DFT results

When In$_{3}$AlSb$_{4}$ (R$\bar{3}$m, No. 166) is calculated with PET-OMat-S (machine-learned potential), the volume per atom is 27.7 Å³ per atom.

When Au3GaO4 (C2) is calculated with r2SCAN, the mass per unit volume is 10.24 g/cc and the E$_{coh}$ is 3.70 eV per atom.

We ran PBEsol on Ba2Ag5SbSe5S (Cm) and found that its volume per atom is 24.3 Å³ per atom.

When NiAs-type CoSe is calculated with r2SCAN, the ΔH$_{f}$ is -0.22 eV per atom. Experimentally, it has a formation enthalpy of -14.6 kcal/mol (298 K).

We ran r2SCAN on the 4H-SiC(0001)–MgIr$_{2}$ interface and found that its interfacial energy per unit area (γ$_{int}$) is 0.86 J/m^2.

When epsilon-Mg$_{2}$(PO$_{4}$)(OH) is calculated with r2SCAN shifted to the HSE06 gap, the n$_{a}$(589 nm) is 1.59, the refractive index n$_{b}$ at 589 nm is 1.57 and the refractive index for 589 nm light polarised parallel to the c-axis is 1.57. When Mg2(PO4)(OH) (holtedahlite, P31m) is measured, the refractive index is 1.599 (at 589 nm, in the basal plane, natural sample) and the refractive index is 1.597 (single crystal, at 589 nm, along c).

When Bi$_{2}$Te$_{3}$ (Pnma, No. 62) is calculated with LDA (VWN), the calculated E$_{gap}$ is 0.47 eV. Experiment gives Bi2Te3 (rhombohedral tetradymite, R-3m) a band gap of 0.17 eV.

When BaCu$_{2}$Si (P6$_{3}$/mmc, No. 194) is calculated with LDA (remark: doubtful: it includes the strain energy of another functional's geometry), the ΔH$_{f}$ is -0.26 eV per atom.

When a vacancy on the As sublattice (VAs) in Ca$_{3}$Al$_{2}$As$_{4}$ (C2/c, No. 15) (8f lattice site located at 0.15, 0.09, 0.94) is calculated with r2SCAN with HSE06 band edges (remark: further charges may be stable), the (1+/0) donor level above the valence band is 0.99 eV, the (1+/0) donor level below the conduction band is 0.73 eV, the (0/1−) acceptor level above the valence band is 1.27 eV, the (0/1−) acceptor level below the conduction band is 0.46 eV, the (1−/2−) double acceptor level above the valence band is 1.59 eV and the (1−/2−) double acceptor level below the conduction band is 0.14 eV.

We ran rev-vdW-DF2 on Cs$_{2}$BaTiS$_{5}$ (P2$_{1}$, No. 4) and found that its ΔH$_{f}$ is -1.50 eV per atom.

We ran r2SCAN+rVV10 on glassy B$_{0.56}$La$_{0.26}$Si$_{0.18}$O$_{1.59}$ (remark: a learned potential made the glass) and found that its mass density ρ$_{m}$ is 3.635 g/cc, its Young's modulus is 61.127 GPa, its mean number of nearest neighbours around a cation is 4.496, its average bond length is 1.941 Å and its per-atom formation energy is -2.989 eV per atom.

We ran HSE06 + spin-orbit coupling on electrons in SrNb2V2O11 (Cm) and found that its S at carrier concentration 1e+18 cm⁻³ and T = 600 K is -679 μV K⁻¹, its S at carrier concentration 1e+19 cm⁻³ and T = 600 K is -482 μV K⁻¹, its S at carrier concentration 1e+20 cm⁻³ and T = 600 K is -293 μV K⁻¹ and its S at carrier concentration 1e+21 cm⁻³ and T = 600 K is -148 μV K⁻¹.